According to r2SCAN+rVV10, K4Br2ClF [Imma, no. 74] has a formation energy of -2.24 eV atom⁻¹. According to r2SCAN, Cr2MnNi9 [P4/mmm, no. 123] has a volume-normalized absorption cross section of a small nanosphere in water (400–700 nm) of 10 μm²/μm³ and a volume-normalized absorption cross section of a small nanosphere in water (700–1350 nm) of 4.8 μm²/μm³. According to r2SCAN+rVV10, ScPoAt [Pmmn] has an EFG tensor eigenvalue V_zz for At of -41.7 ×10²¹ V/m² and an EFG asymmetry (At) of 0.01. According to r2SCAN, Fe2NiRh9 [P4/mmm, no. 123] has a formation energy of -0.06 eV atom⁻¹. At the r2SCAN level, HfZrCo2 [Fm-3m] shows a theoretical electronic band gap of 0.00 eV. According to r2SCAN, WMoO6 [P-1, no. 2] (non-spin-polarized) has a formation energy of -2.19 eV atom⁻¹. At the r2SCAN+rVV10 with HSE06 band edges level, a film of PtCoO2 (01-12) [R-3m] on SiGe (110) [F-43m] (remark: this method failed a lab check: a barrier's change between two metals on one substrate) shows an E_c − E_F at the interface of 0.744 eV and an E_F − E_v at the interface of 0.264 eV. At the r2SCAN+rVV10 with HSE06 band edges level, F on O's site in Au(SeO3)Cl [P-1] (site 2i at 0.34 0.65 0.05) (remark: further charges may be stable) shows a number of singly occupied orbitals in the +1 charge state of 0.00 and a number of singly occupied orbitals in the 0 charge state of 1. At the the RPA on the volume (on r2SCAN's orbitals) level, ScCuSi [Pnma, no. 62] shows a V_0 (RPA) of 15.63 Å³ per atom. According to r2SCAN, a nearest-neighbor N_{O}–H_{i} pair in InGaZnO4 [P2/m, no. 10] (compositionally ordered alloy) (remark: N_O–H_i(+5) may not be converged) has a (+5/0) transition level above the valence band of -0.34 eV. According to r2SCAN, SrY4Ag5 [P4/mmm] has a theoretical electronic band gap of 0.00 eV. At the r2SCAN level, orthorhombic BiTaO4 shows an O 2p orbital occupancy per atom of 4.9 and a DOS-weighted average of E − E_VBM over occupied O 2p states of -2.44 eV. According to r2SCAN+rVV10, PrICl2 [P21/m, no. 11] has a formation energy of -2.40 eV atom⁻¹. According to r2SCAN, Bi3ScMo2O12 [C2/c, no. 15] has an electron effective mass m* of 3.50 mₑ. At the vdW-DF-cx level, MgAg2SiSe4 [I-42m, no. 121] shows a formation energy of -0.44 eV atom⁻¹. At the r2SCAN level, a neutral H interstitial in CsLiCdO2 [C2/m] (30-atom cell) (remark: doubtful) shows a total spin moment per cell of 0.185 Bohr magnetons and a maximum local spin moment of 0.010 Bohr magnetons. According to r2SCAN+U, Li2MnGe3O8 [R-3m] has an in-plane electron effective mass m*_ab of 0.38 mₑ and an electron effective mass along [001] of 0.49 mₑ. In experiments on MnP (Pnma), the density is 5.71 g/cm³ and the bulk modulus is 116 GPa (MnP-type orthorhombic, high-pressure diffraction). At the r2SCAN level, orthorhombic MnP [Pnma, no. 62] shows a G of 116 GPa, a Young's modulus of 254 GPa, a Poisson's ratio of 0.10, a density of 5.78 g/cm3, a bulk modulus of 104 GPa and a universal anisotropy index (5G_V/G_R + K_V/K_R − 6) of 0.23. According to r2SCAN+U, NdMnO4 [I41/amd, no. 141] has a Λ_50 (r2SCAN+U phonon BTE, 300 K) of 48.8 nm and a Γ_4ph/Γ_total of heat-carrying phonons at 300 K (r2SCAN+U, BTE) of 8.0 %. According to r2SCAN, Zr4Ni3Rh [Pmm2] has a partial DOS of Zr 4d states at E_F per eV and Zr atom of 0.83, a partial DOS of Ni 3d states at E_F per eV and Ni atom of 0.26 and a partial DOS of Rh 4d states at E_F per eV and Rh atom of 0.21. At the r2SCAN+rVV10 level, Eu [Im-3m, no. 229] (remark: in the listed cell's axes, as a mean over any domains of the calculated Cmme structure) shows a stiffness matrix element C11 of 22.6 GPa, a stiffness matrix element C12 of 13.0 GPa, a stiffness matrix element C13 of 13.0 GPa, a stiffness matrix element C33 of 22.6 GPa, a stiffness matrix element C44 of 17.1 GPa and a stiffness matrix element C66 of 17.1 GPa. According to DD-r2SCANH with spin-orbit coupling, Sr3SbBO3 [P63/mmc, no. 194] has a theoretical electronic band gap of 3.42 eV. According to derived from HSE06, and from the study of a defect (r2SCAN+rVV10, against HSE06's band edges), a Ge_{As} center in As3S4Cl [Pmn21, no. 31] has a distance from the dopant's acceptor transition level to the nearer of the VBM and CBM of 1.51 eV. According to r2SCAN with HSE06 band edges, a Va_{Ge} center in Cd2GeP4 [Pnma, no. 62] (remark: further charges may be stable) has a zero-phonon line (ZPL) for electron capture at q = +2 of 0.92 eV, a relaxation energy for electron capture in charge state +2 of 0.53 eV, a mean phonon energy ħω for electron capture at q = +2 of 11 meV, a lower-bound Huang-Rhys factor for capture of an electron by the defect with charge +2 of 50.1 and a classical nonradiative multiphonon (NMP) barrier for electron capture in charge state +2 of 0.07 eV. At the PBEsol level, La2ZrTaGe2 [Immm, no. 71] (remark: without LO-TO splitting) shows a highest Γ-point phonon frequency of 208 1/cm. According to r2SCAN, PdPtCu2 [Cmmm, no. 65] has an EFG tensor eigenvalue V_zz for Pd of 1.03 ×10²¹ V/m², a modulus of the palladium nuclear quadrupole coupling e²Qq/h of 16.4 MHz, a highest pure quadrupole resonance frequency of palladium of 4.71 MHz, an EFG tensor eigenvalue V_zz for Cu of -0.83 ×10²¹ V/m² and an EFG asymmetry (Cu) of 0.39. According to HSE06, the Ag2CuSnSe4 (100) surface [I-42m, no. 121] (14.2 Å thick film) (remark: doubtful: it includes the strain energy of another functional's geometry) has a γ_surf of 0.47 J/m^2. According to r2SCAN, YMg2Zn [F-43m, no. 216] has a G of 33.0 GPa, a Young's modulus of 81.6 GPa, a Poisson's ratio of 0.24, a density of 3.89 g/cm3, a bulk modulus of 51.7 GPa and a universal anisotropy index (5G_V/G_R + K_V/K_R − 6) of 0.80. According to r2SCAN, Fe3CuSb8 [P2/m] has a formation energy of 0.08 eV atom⁻¹. According to HISS, SbAsO4 [I41md, no. 109] has an electron effective mass m* of 0.57 mₑ. According to r2SCAN, Ca6AgZn5 [Cmmm, no. 65] has a partial DOS of Ca 3d states at E_F per eV and Ca atom of 0.64, a partial DOS of Ag 4d states at E_F per eV and Ag atom of 0.034 and a partial DOS of Zn 3d states at E_F per eV and Zn atom of 0.005. According to r2SCAN+rVV10, the ScAs (100) [Fm-3m]/RuO2 (110) [P42/mnm] interface has an interfacial work of separation of 2.17 J/m^2, a minimum interfacial distance of 2.03 Å and a V_CPD of -1.17 eV.